Calculated properties

Within PET-OMAD-S (machine-learned potential), chalcopyrite InAgSe2 [I-42d, no. 122] ((110)-plane biaxial strain: +0.5%) is found to have a volume of 27.4 Å^3/atom. In experiments on unstrained InAgSe2 (I-42d), the volume is 27.27 Å³/atom (diffraction).

monoclinic NbInO4 was studied in HSE06, where its elastic modulus C33 equals 305 GPa, its elastic modulus C44 equals 73.1 GPa and its elastic modulus C66 equals 57.0 GPa.

In3Zn2CdLi3As3P3 [Pmm2, no. 25] was studied in r2SCAN, where its bulk modulus K equals 61 GPa.

Within BEEF-vdW, Hg2MgSSe2 [P3m1, no. 156] is found to have an electronic density of states near the Fermi level (within about 0.2 eV) of 0.431 states/eV per atom.

Within r2SCAN, CaMo2O5 [P21/m] is found to have an electronic density of states near the Fermi level (within about 0.4 eV) of 0.405 states/eV per atom.

Within mBEEF, Ru3Te2 [R32] is found to have an electronic density of states near the Fermi level (within about 0.2 eV) of 1.097 states/eV per atom.

Within r2SCAN, Ni2Hf4AsP [Pm, no. 6] is found to have a reflectance at 450 nm of 40 %, a reflectance at 550 nm of 42 %, a reflectance at 633 nm of 46 % and a reflectance at 650 nm of 46 %.

β-Al0.25Ga1.75O3/β-Al1.5In0.5O3 on β-Al0.25Ga1.75O3(−201) was studied in a dielectric-dependent hybrid + spin-orbit coupling, where its conduction band offset Ec(second layer) − Ec(first layer) equals 0.792 eV, its computed band gap Eg of the first layer equals 5.306 eV and its computed band gap Eg of the second layer equals 6.109 eV.